Calculations on GeSi2 in P-3m1 (biaxially strained by +1.5% in the (0001) plane) with SCAN+rVV10 yield a V/N of 21.1 Å^3/atom.

With r2SCAN+U, we obtain for LiCo(SO4)(OH) in P2_1/c an elastic shear modulus of 33.9 GPa, a Young's modulus of 85.4 GPa, a Poisson's ratio of 0.26, a density ρ of 3.31 g/cm³, a bulk modulus of 54.5 GPa and an elastic anisotropy (universal index) of 0.69.

With r2SCAN+rVV10, we obtain for the hexagonal NbB2(10-11)/SiC(110) [F-43m] interface (remark: this method failed a lab check: work of separation) a work of separation per unit area of 3.04 J m⁻².

Calculations on Ti4GaAsN2 in P-6m2 with r2SCAN yield a titanium 3d density of states at the Fermi energy per eV per titanium atom of 0.76, a gallium 4s density of states at the Fermi energy per eV per gallium atom of 0.017, a gallium 4p density of states at the Fermi energy per eV per gallium atom of 0.21, an arsenic 4s density of states at the Fermi energy per eV per arsenic atom of 0.008, an arsenic 4p density of states at the Fermi energy per eV per arsenic atom of 0.086 and a nitrogen 2p density of states at the Fermi energy per eV per nitrogen atom of 0.037.

Calculations on wurtz-stannite Cu2MgSiSe4 with r2SCAN yield a temperature derivative of the energy gap at 300 K of -0.33 meV/K, a zero-point motion correction to the bandgap of -83 meV, a band-gap renormalisation ΔEg at T = 300 K of -142 meV, a change in band gap from 0 to 300 K of -59 meV and an average electronic contribution to the dielectric constant of 7.00.

With r2SCAN+rVV10, we obtain for UHSeBr in R3m an E_above_hull of 64 meV atom⁻¹, a cohesive energy of 4.39 eV per atom, a density ρ of 7.48 g/cm³ and a formation energy E_f calculated with spin–orbit coupling (SOC) of -1.265 eV per atom.

With r2SCAN+rVV10, we obtain for C21N in P-1 a density ρ of 2.33 g/cm³, an E_compound − E_competing phases of 40 meV atom⁻¹ and a cohesive energy of 7.54 eV per atom.

With vdW-DF3-opt2, we obtain for C4H7I2NS2 in Cc a hole eff. mass (directional harmonic avg.) of 3.567 mₑ.

With HSE06, we obtain for S_Ti in amorphous Ti–O (33.3 at.% Ti and 66.7 at.% O) (site average) (remark: this method failed its lab check; a learned potential made the glass; the carrier often lies away from the defect) a charge-state transition level (2+/+) referenced to the VBM of 3.35 eV, a charge-state transition level (2+/+) under the CBM of 0.89 eV, a charge-state transition level (+/0) referenced to the VBM of 2.78 eV, a charge-state transition level (+/0) under the CBM of 1.46 eV, a charge-state transition level (0/-) referenced to the VBM of 3.65 eV and a charge-state transition level (0/-) under the CBM of 0.59 eV.

Calculations on Ba2CaRuSe6 in I4/m with r2SCAN yield an incompressibility of 54 GPa.

Calculations on La3BeVS7 in P6_3 with r2SCAN with spin–orbit coupling yield a spin contribution to the magnetization of 0.09 T.

With vdW-DF3-opt2, we obtain for double perovskite Sr2AlTaO6 in Fm-3m a me* of 0.82 mₑ.

Calculations on Ca2ScAgTe4 in P2/m with LDA (remark: doubtful: the gap is so narrow that the bands may be crossed or inverted) yield a calculated minimum direct band gap of 0.519 eV.

With PET-OMat-S (machine-learned potential), we obtain for NiZn2Al in P6_3/mmc an isotropic shear modulus μ (Hill approximation) of 56.60 GPa, a modulus of elasticity (Hill average) of 144.4 GPa, an elastic constant C11 of 204.7 GPa, an elastic constant C12 of 84.27 GPa, an elastic constant C13 of 50.17 GPa and an elastic constant C33 of 192.5 GPa.

Calculations on the hexagonal ZnS(10-10) [4H polytype]/trigonal HfS2(0001) interface with r2SCAN+rVV10 yield a work of separation per unit area of 0.273 J m⁻², a shortest distance across the interface of 2.59 angstrom and an interfacial dipole energy of 0.591 eV.

With PET-OMAD-S (machine-learned potential), we obtain for zinc-blende ZnSe in F-43m an isotropic shear modulus μ (Hill approximation) of 27.78 GPa, a modulus of elasticity (Hill average) of 72.56 GPa, a ΔE relative to the WZ phase of -3.16 meV atom⁻¹, a Poisson's ratio (Voigt–Reuss–Hill average) of 0.306, a vL (polycrystal) of 4.308 km s⁻¹ and a S-wave velocity of the polycrystalline material of 2.277 km s⁻¹. Measurements on ZnSe (F-43m) find a shear modulus of 28.9 GPa (polycrystal, ultrasonic pulse-echo overlap), a Young's modulus of 67.2 GPa (polycrystal, 298 K, chemical vapour deposited), a Poisson's ratio of 0.306 (polycrystal, ultrasonic pulse-echo overlap), a longitudinal speed of sound of 4.37 km/s and a transverse speed of sound of 2.46 km/s.

Calculations on ScCd3AlO6 in R3m (external pressure of 12 GPa) with GW (G0W0 from PBEsol) yield a calculated minimum direct band gap of 1.875 eV.

Calculations on Na2TlGaSe4 in I-42m with r2SCAN+rVV10 yield an average QTAIM atomic volume of Na of 10.3 Å^3, an average QTAIM atomic volume of Tl of 22.8 Å^3, an average QTAIM atomic volume of Ga of 13.6 Å^3 and an average QTAIM atomic volume of Se of 34.0 Å^3.

With r2SCAN+rVV10, we obtain for Pd(NH3)4Cl2·4NH3 in P2_1/c a hole effective mass at 6° from the a* axis of 47 mₑ.

With r2SCAN+rVV10, we obtain for the tetragonal Sn(100)/CsCl-type PrHg(100) interface a work of separation per unit area of 2.19 J m⁻², a shortest distance across the interface of 3.09 angstrom and a ΔΦ (Sn relative to PrHg) of 0.962 eV.

Calculations on RbIn2NpCl6 in R3 with r2SCAN+U yield a Rb-site Vzz of 2.77 ×10²¹ V/m², a η of the EFG at Rb of 0.00, a Rb quadrupolar coupling magnitude of 8.94 MHz and a Rb NQR frequency ν_NQR (highest line) of 4.47 MHz.

Calculations on the (110) surface plane of Ag4Al in I4/m (d_slab = 9.0 Å) with HISS yield a calculated bandgap energy of 0.00 eV.

Calculations on RaPbBr4 in P4/mmm with r2SCAN+rVV10 yield an average QTAIM atomic volume of Ra of 31.1 Å^3, an average QTAIM atomic volume of Pb of 25.8 Å^3 and an average QTAIM atomic volume of Br of 38.0 Å^3.

Calculations on TbBi in Fm-3m with r2SCAN+rVV10 yield a ΔHf of -1.15 eV per atom.